For calcium, the first ionization energy is 6.11 eV. What is the first ionization energy of silicon? It is 8.15 eV. What is the first ionization energy of Bk? It is 6.20 eV. Tables give the first ionization energy of phosphorus as 10.49 eV. For holmium, the first ionization energy is 6.02 eV. In the gas phase, hafnium has a first ionization energy of 6.83 eV as a free atom. The first ionization energy of the lead atom is 7.42 eV. What is the first ionization energy of bismuth? It is 7.29 eV. What is the first ionization energy of neon? It is 21.56 eV. Rubidium has a first ionization energy of 4.18 eV.